rev-vdW-DF2 gives a Bi-on-Zn substitution in Ti2ZnN (space group P6_3/mmc) (1 of 8 replaced) a density of states within about 0.4 eV of the Fermi level of 0.501 states/eV per atom.
r²SCAN+SOC gives electrons in Cu2TeSe3 (space group Cc) (remark: The undoped crystal's own electrons and holes change the coefficient by 10 μV/K or more up to 10¹⁹ per cm³ at 600 K and up to 10²⁰ at 900 K, and the second set's often at heavier doping and lower temperature too. Those values hang on the gap, and on giving electrons and holes the same relaxation time. r2SCAN usually makes a gap too narrow. HSE06 gives these bands a gap of 0.97 eV) a Seebeck coefficient at 600 K (doping 1e+18 per cm³) of -197 μV/K, a Seebeck coefficient at 600 K (doping 1e+19 per cm³) of -363 μV/K, a Seebeck coefficient at 600 K (doping 1e+20 per cm³) of -213 μV/K and a Seebeck coefficient at 600 K (doping 1e+21 per cm³) of -94 μV/K.
r²SCAN gives BaPd2P4 (space group I4/mmm) a states at the Fermi level of 0.24 per eV per atom.
PET-OMAD-S (machine-learned potential) gives ordered Mg0.5Zn0.5SiSbP (space group C2) a volume of 23.6 Å³ per atom.
TASK gives MgFe2P2O8 (space group P1) a largest spin moment on one atom of 3.787 μB.
r²SCAN+SOC gives electron carriers in ScIn(BO3)2 (space group R-3) a highest power factor over relaxation time (300 K) of 14 ×10¹⁰ W/(m K² s), a highest power factor over relaxation time (600 K) of 28 ×10¹⁰ W/(m K² s) and a highest power factor over relaxation time (900 K) of 34 ×10¹⁰ W/(m K² s).
r²SCAN+rVV10 predicts that a (0001)-oriented 4Hc-tantalum diselenide surface (space group P6_3mc) (terminated by Se over Ta) has a work function of 5.53 eV. Experiment gives TaSe2 (P63/mmc) a work function of 5.5 eV (film, 4 layers, in-situ ultraviolet photoemission).
r²SCAN gives a (100)-oriented GdCu4In surface (space group F-43m) (terminated by a half layer of Gd over 2 Cu) a moment within spheres of topmost atoms (Gd) of 7.13 μB.
r²SCAN+rVV10 gives GaInS2 (space group R-3m) (remark: doubtful: it includes the strain energy of another functional's geometry) a formation energy of -0.57 eV per atom.
r²SCAN with HSE06 band edges predicts that a Si-site vacancy in osmium sesquisilicide (Os2Si3) (space group Pbcn) (Wyckoff 8d, x = 0.07, y = 0.2, z = 0.94, optimal growth conditions for forming this defect) has a formation energy with Fermi level at valence band top (charge -4) of 5.51 eV.
r²SCAN predicts that Ta3NbIn2C2 (space group P3m1) has a shear modulus of 109 GPa, a Young's modulus of 274 GPa, a Poisson ratio of 0.25, a density of 11.8 g/cm³, a hydrostatic bulk modulus of 183 GPa and a universal anisotropy index of 0.10.
PBE0 predicts that a N-on-O substitution complexed with an Y-on-Zr substitution in m-zirconium oxide has a binding energy (positive if they attract) (N_O(+5) + Y_Zr(-1) → N_O–Y_Zr(+4)) of 1.10 eV, a binding energy (positive if they attract) (N_O(+4) + Y_Zr(-1) → N_O–Y_Zr(+3)) of 1.01 eV, a binding energy (positive if they attract) (N_O(+2) + Y_Zr(-1) → N_O–Y_Zr(+1)) of 0.58 eV and a binding energy (positive if they attract) (N_O(-1) + Y_Zr(-1) → N_O–Y_Zr(-2)) of -0.34 eV.
r²SCAN+rVV10 gives a-(SnO2)0.758(In2O3)0.242 (remark: a learned potential made the glass) a Cahill-Pohl minimum thermal conductivity at 300 K of 0.94 W/(m K), a Cahill-Pohl minimum thermal conductivity at high temperature of 1.1 W/(m K), a longitudinal speed of sound of 5.14 km/s and a transverse speed of sound of 2.61 km/s.
r²SCAN+U predicts that Na2Ni2PtO6 (space group C2/m) has an energy above hull of 8 meV/atom, a density of 6.10 g/cm³ and a formation energy with spin-orbit coupling of -1.238 eV/atom.
r²SCAN predicts that HfGe2O6 (space group C2/c) has a percent change of axes for 1 percent of volume (a) of 0.38, a percent change of axes for 1 percent of volume (b) of 0.26 and a percent change of axes for 1 percent of volume (c) of 0.35.
r²SCAN predicts that EuIr3Ge7 (space group R-3c) has a field gradient's asymmetry (Eu) of 0.00.